Calculated properties

r²SCAN with spin–orbit coupling gives free carriers (electrons) in hexagonal yttrium oxysulfide a Seebeck coefficient (1e+18 cm⁻³ doping, 600 K) of -597 μV K⁻¹, a Seebeck coefficient (1e+19 cm⁻³ doping, 600 K) of -400 μV K⁻¹, a Seebeck coefficient (1e+20 cm⁻³ doping, 600 K) of -210 μV K⁻¹ and a Seebeck coefficient (1e+21 cm⁻³ doping, 600 K) of -76 μV K⁻¹. DFT-r2SCAN predicts that Zr4TiCo [P4/mcc] has a lightness (L*) of 80, an a* of 2, a b* (CIELAB color) of 0.00 and a C* of 2. DFT-PBEsol gives Nb2IrSi2 [C2/m] a density of states within about 0.4 eV of the Fermi energy of 0.476 states/eV per atom. DFT-r2SCAN gives Sr2IrPdN [P4/mmm] a Sr-site V_zz of -7.63 ×10²¹ V/m², a η_Q(Sr) of 0.01, a Sr quadrupolar coupling constant C_Q (absolute value) of 56.3 MHz, a Sr NQR frequency ν_NQR (highest line) of 9.38 MHz, a N-site V_zz of -4.59 ×10²¹ V/m² and a η_Q(N) of 0.00. spin-polarised G0W0@r²SCAN (with PBEsol+U's spin-orbit coupling added) predicts that delafossite cuprous ferrite [R-3m] (start: r²SCAN) has a conduction band edge spin splitting (r2SCAN+G0W0 with SOC) of 0.00 eV and an onset of unoccupied d states measured from the conduction band bottom (G0W0+SOC, r2SCAN starting point) of 0.00 eV. DFT-r2SCAN gives cesium tetrafluoroberyllate [Pnma] a rigidity modulus of 13.0 GPa, a Young's modulus E of 33.9 GPa, a Poisson's ratio (μ) of 0.30, a ρ of 4.36 g/cm³, a bulk modulus (K) of 28.5 GPa and a universal anisotropy factor A_U of 0.10. r²SCAN+rVV10 gives CoAl(110) on Sr-ended SrZrO3(101) (orthorhombic perovskite structure) (remark: this method failed a lab check: a work of adhesion's change between two substrates) a reversible work per unit area to separate the interface into two free surfaces of 1.39 J m-2, a work of adhesion (limited to the metal's work of cohesion) of 1.39 J m-2 and a wetting angle θ of 119 °. DFT-r2SCAN gives Ba2Pd6AlGe [C2/m] a reflectance at 450 nm of 54 %, a reflectance at 550 nm of 52 %, a reflectance at 633 nm of 49 % and a reflectance at 650 nm of 49 %. DFT-r2SCAN gives Pd4Ag3 [Immm] a bulk modulus K of 146 GPa. DFT-PBEsol predicts that TaIrO4 [C2/m] has a mean atomic volume of 13.1 Å3/atom. DFT-r2SCAN predicts that Tc5Si3 [Pbam] has a computed E_g of 0.00 eV. Measurements on Mg3Sb2 (P-3m1) find a thermal conductivity of 2.08 W/(m K) (295 K). DFT-HSE06 gives α-magnesium antimonide (temperature: 300) a c-axis κ_l at room temperature obtained by solving the BTE at the HSE06 level of 1.42 W/m-K. DFT-r2SCAN predicts that Cs2SiH2F4 (010) [C2/m] (8.8 Å thick film) has a surface formation energy of 0.42 J m-2. DFT-r2SCAN predicts that ordered LaGe0.5Si0.5 [Amm2] has an unscreened Drude plasma energy of 2.91 eV, a lowest of the three principal unscreened plasma energies of 2.50 eV, an energy of the lowest plasmon mode of 13.22 eV, a solar absorptance of an opaque sample of 52 %, a visible light transmittance of a 10 nm film of 30 % and a spectral width of the hyperbolic regime of 0.00 eV. DFT (LDA) predicts that Sc4AlSiNO8 [P21/c] (remark: doubtful: it includes the strain energy of another functional's geometry) has a ΔE_f of -3.46 eV per atom. DFT-r2SCAN gives a neutral H_i center in Zr4SnC2Sb [P-6m2] (32-atom supercell) a largest displacement of a host atom of 0.149 angstrom. r²SCAN+rVV10 gives V(100)/YSe(100) a work per unit area to separate the interface into two free surfaces of 1.95 J m-2, a shortest interfacial contact distance of 2.75 angstrom and a Φ(V) − Φ(YSe) of 1.56 eV. r²SCAN+rVV10 gives Ra4Fe2S4I5 [I4/m] a Ra-site V_zz of -8.22 ×10²¹ V/m², a η_Q(Ra) of 0.57, a Fe-site V_zz of 7.86 ×10²¹ V/m², a η_Q(Fe) of 0.42, a S-site V_zz of -4.71 ×10²¹ V/m² and a η_Q(S) of 0.07. r²SCAN+rVV10 predicts that amorphous Si68Mg32 oxynitride with 48% N (remark: a learned potential made the glass) has a mass density of 2.902 g/cm³, an elastic modulus of 161.604 GPa, an average cation coordination number of 4.283, an average bond length of 1.841 angstrom and an energy of formation of -2.034 eV per atom. DFT-r2SCAN predicts that NdSF [P4/nmm] (at 600 K) has a Λ_median of heat-carrying phonons of 12 nm, a thermal-conductivity-weighted median phonon group velocity of 2.8 km/s and a median lifetime of heat-carrying phonons of 4.0 ps. r²SCAN+U gives inverse trirutile Cr2MoO6 a rigidity modulus of 109 GPa and a Young's modulus E of 282 GPa. r²SCAN+rVV10 with HSE06 band edges gives a Br_S center in platinum disulfide [R-3m] (growth conditions most conducive to defect formation) a defect formation energy at the valence band maximum (q = +1) of 0.52 eV, a defect formation energy at the valence band maximum (q = 0) of 1.86 eV, a defect formation energy at the valence band maximum (q = -1) of 3.71 eV, a defect formation energy at the valence band maximum (q = -2) of 5.93 eV and a defect formation energy at the valence band maximum (q = -3) of 8.35 eV. r²SCAN+rVV10 gives amorphous silicon barium oxynitride (Si0.95Ba0.05O1.442N0.338) (remark: a learned potential made the glass) a harmonic phonon specific heat at 500 K of 0.883 J/g·K and a harmonic phonon specific heat at 600 K of 0.943 J/g·K. DFT-PBEsol gives Ga2S2Te [Cc] (+1.5% [100] uniaxial strain) a strain-induced change in total energy of 0.875 meV/atom and a uniaxial stress σ (positive in tension) of 0.723 GPa.